Ga6InZn (P4/mmm, tetragonal); HSE06; computed VBM–CBM gap 0.00 eV
Ni2Ga2Pb (P-3m1); PBEsol; computed VBM–CBM gap 0.00 eV
CuF4Ni (Pc, monoclinic); HSE06; computed VBM–CBM gap 4.44 eV
Cu2Ni5Sn (I4/mmm, tetragonal); r2SCAN; computed VBM–CBM gap 0.00 eV
Na4ThNp3S8 (R-3m); HSE06; computed VBM–CBM gap 0.00 eV
As2Sn3Te6 (R-3m, rhombohedral); HSE06; computed VBM–CBM gap 0.15 eV
Ga2HfPd (P4/mmm, tetragonal); HISS; computed VBM–CBM gap 0.00 eV
NpSe (Fm-3m), (001) surface, 11.4 Å film; PBEsol; computed VBM–CBM gap 0.00 eV
HfNZr4 (C2/c, monoclinic); r2SCAN; computed VBM–CBM gap 0.00 eV
Hg2Zn2Se3Te (P-4m2); TASK; computed VBM–CBM gap 0.72 eV
Cu2LuO2Se2Tm (P4mm, tetragonal); HSE06 (remark: 4f levels left out); computed VBM–CBM gap 2.28 eV
Cr3GaSe6 (P3m1, trigonal); r2SCAN; computed VBM–CBM gap 0.00 eV
ordered ZnS0.75Se0.25 (Pmm2, orthorhombic); DD-RSH-CAM; computed VBM–CBM gap 3.55 eV
C10H8CdClN3O2 (P-1, triclinic); HSE06; computed VBM–CBM gap 3.80 eV
Ba3TiMo2O9 (C2); HSE06; computed VBM–CBM gap 1.29 eV
CaFeMg30O32 (P4/mmm, tetragonal); r2SCAN+U; computed VBM–CBM gap 3.44 eV
Al2As4In4NSb (Pm, monoclinic), +1.5% uniaxial strain along [100], other dimensions held; PBE0-1/3; computed VBM–CBM gap 0.79 eV
ordered CdS0.8Se0.2 (I4/m, tetragonal); HSE03; computed VBM–CBM gap 0.79 eV
Cl2O4Rb5Sb (Amm2, orthorhombic); HSE06; computed VBM–CBM gap 4.58 eV
AgBiO2 (P21/m); RS-DDH; computed VBM–CBM gap 2.55 eV
Ga2La3Ru2 (P21/m, monoclinic); r2SCAN; computed VBM–CBM gap 0.00 eV
C28H16N2 (C2/c, monoclinic), +1.2% shear strain between [010] and [001]; LDA; computed VBM–CBM gap 1.49 eV
Sc5SbAs4 (I4/m); HSE06; computed VBM–CBM gap 0.00 eV
AgS2 (C2/m, monoclinic); HSE06; computed VBM–CBM gap 0.27 eV
C2Ge2Mn3V (P3m1, trigonal); r2SCAN+rVV10; computed VBM–CBM gap 0.00 eV
AlAs (P63mc); r2SCAN; computed VBM–CBM gap 2.03 eV [observed: AlAs (F-43m): band gap 2.16 eV (approximate)]
DyO4V (I41/amd, tetragonal); HSE06 (remark: 4f levels left out); computed VBM–CBM gap 4.49 eV [observed: band gap 3.72 eV (powder, diffuse reflectance)]
C8H8O4F2 (P-1, triclinic); HSE06; computed VBM–CBM gap 3.29 eV
CoCrRh (Cmcm, orthorhombic); r2SCAN; computed VBM–CBM gap 0.00 eV
Mn4ZnSiC2 (P-6m2); r2SCAN; computed VBM–CBM gap 0.00 eV
Mg14MnNiO16 (Pmmm, orthorhombic); HSE06; computed VBM–CBM gap 4.01 eV
SnSe2 (P-3m1); HSE06; computed VBM–CBM gap 1.43 eV [observed: band gap 1.03 eV (CdI2 type, single crystal, 77 K, indirect, forbidden transitions, phonon energy ignored, optical absorption edge)]